Computed values

Crystal & Symmetry & Case & Method & Remark & Result & measured \\
\hline
monoclinic Al$_2$O$_5$Si & C2/c, No. 15 & temperature: 300 & Boltzmann equation in the hybrid HSE06 & - & orientationally averaged κ$_{ph}$ at T = 300 K from the BTE with HSE06 force constants 42.32 W/mK; smallest eigenvalue of the HSE06 κ$_l$ tensor at 300 K 33.3 W/mK; κ$_L$ anisotropy (max/min) at 300 K from the HSE06 phonon BTE 1.62; mean relative phonon linewidth at 300 K (BTE, HSE06) 0.64 %; fractional contribution of the wave-like channel to κ$_{ph}$ at T = 300 K (BTE, HSE06 force constants) 1.46 % & Al2O5Si (sillimanite, Pnma): thermal conductivity = 9.092 W/(m K) (298 K) \\
Mg3Zn5O8 & P3m1 & temperature: 300 & Boltzmann equation in the hybrid HSE06 & - & orientationally averaged κ$_{ph}$ at T = 300 K from the BTE with HSE06 force constants 32.51 W/mK; smallest eigenvalue of the HSE06 κ$_l$ tensor at 300 K 16.72 W/mK; HSE06 anisotropy ratio (max/min) of the lattice thermal conductivity at 300 K 2.4; HSE06 average phonon linewidth-to-frequency ratio at 300 K 0.8 %; fractional contribution of the wave-like channel to κ$_{ph}$ at T = 300 K (BTE, HSE06 force constants) 0.92 % & - \\
monoclinic O$_8$RbV$_3$ & P2$_1$/m, No. 11 & temperature: 300 & Boltzmann equation in the hybrid HSE06 & - & orientationally averaged κ$_{ph}$ at T = 300 K from the BTE with HSE06 force constants 1.19 W/mK; lattice thermal conductivity along the least conductive direction at 300 K (BTE, HSE06) 0.49 W/mK; κ$_L$ anisotropy (max/min) at 300 K from the HSE06 phonon BTE 3.35; mean relative phonon linewidth at 300 K (BTE, HSE06) 3.70 %; fractional contribution of the wave-like channel to κ$_{ph}$ at T = 300 K (BTE, HSE06 force constants) 29.00 % & - \\
1T-Se$_2$Sn & P$\bar{3}$m1, No. 164 & temperature: 300 & Boltzmann equation in the hybrid HSE06+D3 & - & orientationally averaged κ$_{ph}$ at T = 300 K from the BTE with HSE06 force constants 7.08 W/mK; lattice thermal conductivity along the least conductive direction at 300 K (BTE, HSE06) 2.11 W/mK; κ$_L$ anisotropy (max/min) at 300 K from the HSE06 phonon BTE 4.52; mean relative phonon linewidth at 300 K (BTE, HSE06) 1.63 %; fractional contribution of the wave-like channel to κ$_{ph}$ at T = 300 K (BTE, HSE06 force constants) 1.27 % & thermal conductivity = 0.9 W/(m K) (single crystal, along c, 300 K, laser flash) \\
orthorhombic BaO$_4$Y$_2$ & Pnma, No. 62 & temperature: 300 & Boltzmann equation in the hybrid HSE06 & - & orientationally averaged κ$_{ph}$ at T = 300 K from the BTE with HSE06 force constants 4.97 W/mK; lattice thermal conductivity along the least conductive direction at 300 K (BTE, HSE06) 3.09 W/mK; κ$_L$ anisotropy (max/min) at 300 K from the HSE06 phonon BTE 2.63; mean relative phonon linewidth at 300 K (BTE, HSE06) 2.27 %; fractional contribution of the wave-like channel to κ$_{ph}$ at T = 300 K (BTE, HSE06 force constants) 7.93 % & thermal conductivity = 3.1 W/(m K) (orthorhombic, 298 K) \\
tetragonal MgMnO$_6$Te & P4$_2$nm, No. 102 & temperature: 300 & Boltzmann equation in the hybrid HSE06 & without scattering by spins & orientationally averaged κ$_{ph}$ at T = 300 K from the BTE with HSE06 force constants 26.91 W/mK; lattice thermal conductivity along the least conductive direction at 300 K (BTE, HSE06) 24.60 W/mK; κ$_L$ anisotropy (max/min) at 300 K from the HSE06 phonon BTE 1.28 & - \\
monoclinic CaO$_6$Pt$_2$Sn & P2/m, No. 10 & temperature: 300 & Boltzmann equation in the hybrid HSE06 & - & orientationally averaged κ$_{ph}$ at T = 300 K from the BTE with HSE06 force constants 30.42 W/mK; smallest eigenvalue of the HSE06 κ$_l$ tensor at 300 K 24.63 W/mK; HSE06 anisotropy ratio (max/min) of the lattice thermal conductivity at 300 K 1.4; HSE06 average phonon linewidth-to-frequency ratio at 300 K 0.9 %; fractional contribution of the wave-like channel to κ$_{ph}$ at T = 300 K (BTE, HSE06 force constants) 0.66 % & - \\